Simulation summary

| Formula | Space group | Case | Theory | Remark | Result | lab value |
|---|---|---|---|---|---|---|
| AlInBaSi | I4/mmm, tetragonal | - | r2SCAN | - | volume 30.3 Å3/atom | - |
| Zn2ScGe | P4/mmm, tetragonal | neutral scandium monovacancy, 32-atom supercell, referenced to the pure elements | HSE06 | doubtful: it includes the strain energy of another functional's geometry | formation energy E_f 2.63 eV | - |
| ZnCo2Fe | P4/mmm, tetragonal | - | r2SCAN | - | mean net atomic charge of Fe from Bader analysis 0.31 e; mean net atomic charge of Co from Bader analysis -0.19 e; mean net atomic charge of Zn from Bader analysis 0.07 e | - |
| americium (Am) | Fm-3m, cubic | - | r2SCAN | - | Drude plasma frequency 2.49 eV; root-mean-square Fermi velocity 2.87 ×10⁵ m/s; λ × ρ0 23.4 ×10⁻¹⁶ Ω m² | - |
| Ni8Nb | I4/mmm, tetragonal | (100) face, 11.2 Å thick layer | PBEsol | - | magnetization M 0.24 Bohr magnetons per atom | - |
| MoNbS4 | P-6m2 | - | rev-vdW-DF2 | - | ρ 4.741 g cm⁻³; average nearest-neighbour interatomic distance 2.442 Å; cell length a 3.245 Å; unit cell dimension c 12.18 Å; avg. NN distance at the Nb site (6 neighbors) 2.459 Å | - |
| LiV3O8 | P21/m | - | revPBE+D3 | - | volume 11.2 Å3/atom | volume = 11.48 Å³/atom (diffraction) |
| Ti2NbC3 | P-3m1, trigonal | (10-10) face, 10.7 Å thick layer | PBEsol | - | work function Φ 3.99 eV | - |
| CdHgTe2 | Pnma, orthorhombic | T/K = 300 | r2SCAN+rVV10 | - | κL,a 0.21 W m⁻¹ K⁻¹; lattice contribution to the b-axis thermal conductivity 0.69 W m⁻¹ K⁻¹; phonon thermal conductivity parallel to c 0.17 W m⁻¹ K⁻¹ | - |
| PdRb2IBr3 | Amm2, orthorhombic | - | HSE06 | - | theoretical min. direct gap 2.16 eV; theoretical band gap including spin-orbit coupling 2.01 eV; theoretical direct gap Eg,dir with spin-orbit coupling included 2.07 eV | - |
| LiNbO3-type magnesium titanium trioxide | - | - | r2SCAN | - | rigidity modulus 90 GPa; E-modulus 230 GPa | - |
| Zn4CoY5 | P4/mmm, tetragonal | - | r2SCAN | - | EFG Vzz (Co) 0.65 ×10²¹ V/m²; (Vxx − Vyy)/Vzz at the Co site 0.00; magnitude of the Co quadrupole coupling constant 6.59 MHz; position of the highest-frequency peak in the cobalt NQR spectrum 1.41 MHz | - |
| Sn3MnCs2O8 | R3m, rhombohedral | - | r2SCAN+U | - | in-plane electron effective mass m*ab 0.34 m0; electron mass parallel to the c-axis 0.56 m0 | - |
| ZrHf2CN2 | I4/mmm, tetragonal | - | optB88-vdW | - | density of states within about 0.2 eV of the Fermi energy 0.238 states/eV per atom | - |
| Zn2La2PSbO2 | P4mm, tetragonal | +3% strain along [100], no Poisson relaxation | PET-OMAD-S (machine-learned potential) | - | lowest optical-branch frequency at the BZ center (negative for an imaginary mode) 34.58 cm-1 | - |
| CdMgTe2 | Cm, monoclinic | tellurium-on-cadmium antisite defect, Wyckoff site 2a, x = 0.75, y = 0, z = 0.25 | HSE06 | further charges may be stable | (2+/+) thermodynamic transition level above the valence band edge 0.31 eV; (2+/+) thermodynamic transition level below the conduction band edge 2.08 eV; (+/0) thermodynamic transition level above the valence band edge 0.65 eV; (+/0) thermodynamic transition level below the conduction band edge 1.74 eV; (0/2−) thermodynamic transition level above the valence band edge 1.66 eV; (0/2−) thermodynamic transition level below the conduction band edge 0.73 eV | - |
| RbSb2 | C2/m, monoclinic | - | r2SCAN+rVV10 | - | bulk elastic modulus 19 GPa | - |
| Fe2WB4 | Immm, orthorhombic | - | r2SCAN | metallic, and in good metals electrons carry most of the heat | Pugh's ratio B/G 1.36; vl 7.46 km/s; transverse wave speed cT 4.55 km/s; average elastic wave velocity vm 5.02 km/s; Debye temperature θD 737 K; minimum lattice thermal conductivity 2.2 W m⁻¹ K⁻¹ | - |
| AlGa2Sb3 | I-4m2, tetragonal | Al–Ga antisite pair, charge: 0 | r2SCAN+rVV10 | - | formation energy of a close antisite pair 0.00 eV | - |
| Al3Au3Sr | P2_1/m, monoclinic | - | r2SCAN | - | strontium 4d density of states at the Fermi energy per eV per strontium atom 0.43; gold 5d density of states at the Fermi energy per eV per gold atom 0.077; aluminum 3p density of states at the Fermi energy per eV per aluminum atom 0.42 | - |
| MnTl2CsBr5 | I4/mcm, tetragonal | - | HSE06 | - | maximum absolute local magnetic moment on Mn (atomic-sphere integration) 4.41 μ_B | - |
| SnPd2Ca2 | Fdd2, orthorhombic | 119Sn Mössbauer effect | r2SCAN | - | δIS (Sn, rel. to CaSnO3 or SnO2) 1.68 mm/s; Sn Mössbauer ΔEQ -0.25 mm/s; EFG Vzz (Sn) 2.73 ×10²¹ V/m²; (Vxx − Vyy)/Vzz at the Sn site 0.85 | - |
| PbLaBi3Si3O13 | P63 | - | r2SCAN | - | bulk elastic modulus 78 GPa | - |
| Al2AuY | Cmcm, orthorhombic | - | r2SCAN | - | real part of the dielectric function at 633 nm 7.8; imaginary permittivity ε″ at 633 nm 27 | - |
| B2 RuTi | Pm-3m, cubic | uniaxial strain ε = -4.5% along [111] | r2SCAN | - | lowest optical-branch frequency at the BZ center (negative for an imaginary mode) 223.7 cm-1 | - |
| monoclinic Te2O5(001) grown on cubic PbS(110) | - | - | r2SCAN+rVV10 | - | interface separation energy 0.596 J/m²; shortest nearest-neighbor distance across the interface 2.33 Å | - |
| potassium trichlorocadmate (KCdCl3) | Imma, orthorhombic | oxygen dopant on a chlorine site (4-fold site), 1 of 18 replaced | LDA | - | net spin magnetic moment per cell 1 μ_B; largest on-site spin moment 0.940 μ_B | - |
| Sn2MgSrSe4 | Cmmm, orthorhombic | (100)-plane biaxial strain: +1.5% | r2SCAN-L | - | volume 26.9 Å3/atom | - |
| AlGaCu2Sr2O7 | Ima2, orthorhombic | - | HSE06 | - | maximum absolute local magnetic moment on Cu (atomic-sphere integration) 0.69 μ_B | - |
| β-B2O3 | Cmc21 | N on O's site, site 8b at 0.21 0.13 0.35 | r2SCAN with HSE06 band edges | further charges may be stable | luminescence band width at 300 K for capture of an electron by the defect with charge 0 1.02 eV | - |
| ZrYNO2 | I2_12_12_1, orthorhombic | at p = 8 GPa | HSE06 | - | electron effective mass 0.54 m0 | - |
| TlHf2C MAX phase | - | (10-10) face, Tl (out of Hf2Tl) termination above 2 Hf (out of Hf2Tl) and 2 C | r2SCAN | - | surface formation energy 1.84 J/m² | - |